{"compound": "C18H18Br2N2", "space_group": "P21/c, #14", "system": "phosphorus substitutional on nitrogen (PN), chemical potentials set by the host's decomposition products", "method": "r2SCAN+rVV10 with HSE06 band edges", "remark": "Its formation energy is below zero at every Fermi level, so either the crystal takes up this defect in bulk, or a competing phase that would limit it isn't listed", "defect formation energy at the valence band maximum (q = -1) [eV]": 4.34}
{"compound": "Zr2Ni6Zn", "space_group": "P-3m1, #164", "method": "r2SCAN", "ε_2^inter(3 eV)": 15, "ε_2^inter(5 eV)": 7.4}
{"compound": "Sc2S3", "space_group": "C2/m, #12", "system": "fluorine substitutional on sulfur (FS), 4i, frac. coords. 0.26 0 0.76, growth conditions minimizing the defect's E_form", "method": "r2SCAN with HSE06 band edges", "defect formation energy at the valence band maximum (q = +1) [eV]": -0.91, "defect formation energy at the valence band maximum (q = 0) [eV]": 0.99}
{"compound": "Ni3Pd3Ga2", "space_group": "Pmmm, #47", "method": "HSEsol", "calculated VBM–CBM gap [eV]": 0.00}
{"compound": "In3AsS3", "space_group": "Cm, #8", "system": "uniaxially strained by +3% along [001]", "method": "RS-DDH", "calculated E_g^dir [eV]": 1.196}
{"compound": "K4OsO4", "space_group": "I4/m", "method": "r2SCAN", "minimum osmium–oxygen bond distance d_min [Å]": 1.90, "minimum potassium–oxygen bond distance d_min [Å]": 2.58}
{"compound": "BaO2", "space_group": "Immm, #71", "method": "MS2", "average volume per atom [Å3/atom]": 18.5, "measured": "BaO2 (I4/mmm): volume = 16.33 Å³/atom (diffraction)"}
{"compound": "Cr5Ru3", "space_group": "Cmmm, #65", "method": "PBEsol", "formation energy [eV per atom]": 0.17}
{"compound": "C8H8AgN3O3", "space_group": "P-1, #2", "method": "r2SCAN+rVV10", "average Bader volume of Ag [Å3]": 22.6, "average Bader volume of C [Å3]": 9.1, "average Bader volume of O [Å3]": 17.0, "average Bader volume of N [Å3]": 11.1, "average Bader volume of H [Å3]": 4.9}
{"compound": "Na2(NH3)8P3H3", "space_group": "P21/m", "method": "r2SCAN+rVV10", "number of electrons in occupied 3p states per P atom": 3.7, "mean energy of the filled phosphorus 3p states measured from the valence band edge [eV]": -2.44, "number of electrons in occupied 2p states per N atom": 4.4, "mean energy of the filled nitrogen 2p states measured from the valence band edge [eV]": -5.90, "number of electrons in occupied 1s states per H atom": 0.5, "mean energy of the filled hydrogen 1s states measured from the valence band edge [eV]": -7.45}
{"compound": "PdSbSe3", "space_group": "P21/m, #11", "method": "HSE06", "calculated VBM–CBM gap [eV]": 0.00}
{"compound": "GeV4Se4S4", "space_group": "F-43m, #216", "method": "r2SCAN", "number of electrons in occupied 4s states per Ge atom": 1.5, "mean energy of the filled germanium 4s states measured from the Fermi level [eV]": -9.41, "number of electrons in occupied 4p states per Ge atom": 2.0, "number of electrons in occupied 3d states per V atom": 3.7, "mean energy of the filled vanadium 3d states measured from the Fermi level [eV]": -2.29, "number of electrons in occupied 4p states per Se atom": 4.5}